## Mg2Zn2S3Se [P4/mmm, no. 123]
HSE06 results
V/N: 17.6 Å³ per atom

## CdIn2SnAs3P [Cm, no. 8], Cm-type order, 67% pairs of dissimilar atoms
r2SCAN results
V/N: 27.7 Å³ per atom

## MgScTiCSn [Pmmm, no. 47], +2.25% uniaxial deformation along [010]
r2SCAN results
V/N: 17.1 Å³ per atom

## BaNiGe3 [I4mm, no. 107]
MACE-MPA-0 (machine-learned potential) results
V/N: 20.9 Å³ per atom

## rhombohedral LaAlO3
r2SCAN+D3(BJ)-ATM results
V/N: 10.8 Å³ per atom
experiment: volume = 10.85 Å³/atom (diffraction)

## Mo3Co4Sn2 [P-3m1, no. 164]
PET-OMat-S (machine-learned potential) results
V/N: 14.5 Å³ per atom

## ordered Mg0.6Zn0.4O [Immm, no. 71]
PBEsol results
V/N: 9.5 Å³ per atom

## MgCu2SiSeTe3 [Cm], +2.25% biaxial strain in the (001) plane
PBEsol results
V/N: 26.0 Å³ per atom

## CuAu2TaTe4 [P3_1, no. 144]
r2SCAN results
V/N: 29.4 Å³ per atom

## PbInI3 [R-3, no. 148]
HSE06+D3 results
V/N: 43.0 Å³ per atom

## Mg6NPAs2 [Fm-3m, no. 225]
r2SCAN results
V/N: 18.0 Å³ per atom

## ScRuPtGa [F-43m]
r2SCAN results
V/N: 15.2 Å³ per atom

## Ta2V4Si3C3 [C2/c, no. 15]
r2SCAN results
V/N: 11.9 Å³ per atom

## C14H14O2 [P-1]
r2SCAN+rVV10 results
V/N: 8.5 Å³ per atom

## HfGeW2Si2 [Amm2]
MACE-MPA-0 (machine-learned potential) results
V/N: 15.5 Å³ per atom

## KAg2Be2F7 [R32, no. 155]
r2SCAN results
V/N: 14.1 Å³ per atom

## Ca2MgNi2 [Immm]
HSE06 results
V/N: 21.1 Å³ per atom

## InGa6P7 [R3m, no. 160], (0001) plane strained biaxially by +1%
GFN1-xTB (tight binding) results
V/N: 23.2 Å³ per atom

## Hf2TiTaAl3 [P6mm, no. 183]
r2SCAN results
V/N: 17.6 Å³ per atom

## K2WCl4I2 [I4/mmm, no. 139]
LDA results
V/N: 27.4 Å³ per atom

## SrRh3Sn2 [P6/mmm]
r2SCAN results
V/N: 20.4 Å³ per atom

## CSb3 [C2/m, no. 12]
r2SCAN+rVV10 results
V/N: 26.3 Å³ per atom

## C4H6O2 [Fdd2, no. 43], at a pressure of 8 GPa
r2SCAN+D3(BJ) results
V/N: 6.9 Å³ per atom

## NbS [P-6m2, no. 187]
PET-OMat-S (machine-learned potential) results
V/N: 15.8 Å³ per atom
experiment: volume = 15.55 Å³/atom (diffraction)